[r²SCAN] Cu₂InAlSeS₃(100) slab (space group P1), outermost layer Cu, subsurface S and Cu, from the bulk band edges: surface IP = 5.28 eV
[PET-OMat-S (machine-learned potential)] Au₂FeGeSe₄ (space group Pmn2₁) (remark: not the ground state; doubtful: it relaxed to a cell whose proportions differ from the given one's by over 8%): E_f = -0.10 eV per atom
[r²SCAN-L] Ag-Pt compound AgPt₃ (space group Pmmm): volume per atom = 16.1 Å³ per atom [expt.: AgPt3 (Pm-3m): volume = 14.83 Å³/atom (diffraction)]
[r²SCAN+rVV10] amorphous La₀.₉Zr₀.₁O₀.₇₉N₀.₅₁ (remark: a learned potential made the glass; this method failed its lab check; its conductivities tend to be low): thermal conductivity (Allen-Feldman, 100 K) = 0.416 W/(m·K), thermal conductivity (Allen-Feldman, 150 K) = 0.531 W/(m·K), thermal conductivity (Allen-Feldman, 200 K) = 0.604 W/(m·K), thermal conductivity (Allen-Feldman, 250 K) = 0.651 W/(m·K), thermal conductivity (Allen-Feldman, 400 K) = 0.717 W/(m·K), thermal conductivity (Allen-Feldman, 500 K) = 0.736 W/(m·K)
[r²SCAN] sodium barium protactinium oxide (NaBa₃PaO₆) (space group R3̄c), at 300 K: median mean free path Λ of thermal energy carriers = 25 nm, median group velocity of heat-carrying phonons = 2.2 km s⁻¹, median phonon lifetime (heat-carrying modes) = 9.9 ps
[HSE] Li₂MnSiO₄(120) slab (space group Pmn2₁), outermost layer Li, subsurface MnO, O and LiO, from the bulk band edges: surface electron affinity = 0.67 eV
[PET-OMAD-S (machine-learned potential)] antiperovskite Sc₃InN: incompressibility = 108 GPa
[r²SCAN+U+rVV10] sodium lead manganese chloride (NaPb₂MnCl₈) (space group P2/m): volume per atom = 27.1 Å³ per atom
[HSE] potassium tantalum nitride (KTaN₂) (space group I4̄2d), (110) surface, 8.2 Å film: theoretical bandgap = 1.82 eV [expt.: bulk KTaN2 (Pbca): band gap = 2.5 eV (powder, diffuse reflectance)]
[rMS-RPBEl] Sr-Ta-Ir-Al compound SrTaIr₂Al (space group I4̄m2), point defect Si_Al, 1 in 5: average DOS within approximately ±0.4 eV of the Fermi level = 0.714 states/eV per atom
[r²SCAN] potassium beryllium fluoride (K₄BeF₆) (space group Cc): E_above_hull = 56 meV per atom, crystal binding energy relative to isolated atoms = 4.26 eV per atom, calculated density = 2.57 g cm⁻³
[r²SCAN] AlB2-type ScB2 (space group P6/mmm), B and Sc on each other's sites, charge: 0 (remark: ends as another defect, in which an exchanged atom lies far from the site that it was given): formation energy of a pair of neighbouring anti-site defects = 10.91 eV
[r²SCAN+rVV10] C₁₄H₁₆N₄O₄Sn (space group P1̄): ⟨V_Bader⟩(N) = 10.5 Å3, ⟨V_Bader⟩(H) = 6.4 Å3, ⟨V_Bader⟩(Sn) = 12.3 Å3, ⟨V_Bader⟩(C) = 11.1 Å3, ⟨V_Bader⟩(O) = 14.2 Å3
[r²SCAN] orthorhombic CaHfO₃: nearest-neighbour Hf–O distance = 2.08 angstrom, nearest-neighbour Ca–O distance = 2.33 angstrom
[r²SCANh] Sc₁₈Mo₂PoO₃₆ (space group P3̄): theoretical bandgap = 3.36 eV
[r²SCAN+rVV10] KTcBrCl₆ (space group C2): VB1–VB2 splitting in the spin channel of the VBM = 0.01 eV
[r²SCAN+rVV10 shifted to the HSE06 gap] Sb₂P₄O₁₃ (space group C2/c): RI at 589 nm (vibration direction 47° from a) = 1.73, principal index of refraction at λ = 589 nm with vibration direction 29° from c = 1.78, real part of the refractive index for E ∥ b at 589 nm = 1.81
[r²SCAN+rVV10] CsLiTlBr3 (space group P21/m): electron effective mass at 5° from the normal to the bc plane = 0.66 m₀, electron effective mass along b = 0.79 m₀, conduction-band effective mass at 5° from the c axis = 2.0 m₀
[DD-RSH-CAM] wollastonite (CaSiO3) (space group P-1), Li on Ca's site, site 2i at 0.03 0.25 0.01 (remark: further charges may be stable): acceptor ionization energy (0/-) = 2.83 eV, (0/-) defect level below the bottom of the conduction band = 6.22 eV
[r²SCAN shifted to the HSE06 gap] Al2O3 (space group P21/c): real part of the refractive index for E ∥ b at 589 nm = 1.64, RI at 589 nm (vibration direction 15° from a) = 1.65, principal index of refraction at λ = 589 nm with vibration direction 44° from c = 1.67 [expt.: Al2O3 (corundum, R-3c): refractive index = 1.77 (at 589 nm, in the basal plane)]
[HISS] Al₆P₂As₃Sb (space group P4̄m2): volume per atom = 22.8 Å³ per atom
[r²SCAN] In4Sn2TeS (space group I-4): wavenumber of the lowest-lying optical phonon at the Brillouin zone centre (negative if imaginary) = 39.08 cm⁻¹
[r²SCAN+rVV10] BiXeF₉ (space group P1̄): E_above_hull = 41 meV per atom, crystal binding energy relative to isolated atoms = 2.38 eV per atom, calculated density = 5.16 g cm⁻³, E_form (SOC) = -1.388 eV per atom [expt.: density = 4.69 g/cm³ (single crystal, calculated from X-ray cell, X-ray diffraction)]
[BLYP] iron rhodium silicide (FeRhSi₂) (space group P4/mmm), on the lattice of FeCoSi2: total magnetic moment per atom = 0.22 μB/atom
[r²SCAN+rVV10] protactinium indium antimonide (Pa₂InSb₃) (space group P4̄m2): average QTAIM charge of Pa = 1.51 e, average QTAIM charge of In = -0.10 e, average QTAIM charge of Sb = -0.97 e
[r²SCAN+rVV10] zirconium titanium telluride (ZrTiTe₃) (space group Cmc2₁): nearest-neighbour Zr–Te distance = 2.77 angstrom, nearest-neighbour Ti–Te distance = 2.79 angstrom
[r²SCAN] barium palladium bismuth phosphide (Ba₂Pd₆BiP) (space group Pmmn): density of electronic states at ε_F = 0.45 per eV per atom
[GGA-PBEsol] hafnium niobium iridium oxide (Hf₂NbIrO₈) (space group Cmm2): orientationally averaged effective hole mass (harmonic average) = 1.436 m₀, Hill shear modulus = 81.17 GPa, E_Hill = 219.0 GPa, Poisson's ratio (Hill) = 0.349, aggregate compressional wave velocity V_P = 6.226 km s⁻¹
[r²SCAN+rVV10] indium tantalum selenide (InTa₃Se₆) (space group P6₃/mcm): real part of the dielectric constant at a wavelength of 633 nm = 11, imaginary relative permittivity (2nk) at 633 nm = 3.4
[r²SCAN] Cs2ZnRu(CN)6 (space group Fm-3m) (remark: has imaginary modes): frequency of the most unstable phonon mode = -33 cm⁻¹, phonon cut-off frequency ν_max = 2212 cm⁻¹
[r²SCAN with HSE06 band edges] neodymium erbium sulfide (NdEr₃S₆) (space group P2₁/m), point defect V_Er, site 2e at 0.44 0.25 0.33 (remark: further charges may be stable; 4f levels left out): (+/-) defect level above the top of the valence band = 0.72 eV, (+/-) defect level below the bottom of the conduction band = 1.08 eV, (-/3-) defect level above the top of the valence band = 1.02 eV, (-/3-) defect level below the bottom of the conduction band = 0.78 eV
[GGA-PBEsol] hafnium zirconium vanadium nitride (Hf₂ZrVN₄) (space group Pmm2), on the lattice of Hf2ZrTaN4: average DOS within approximately ±0.2 eV of the Fermi level = 0.472 states/eV per atom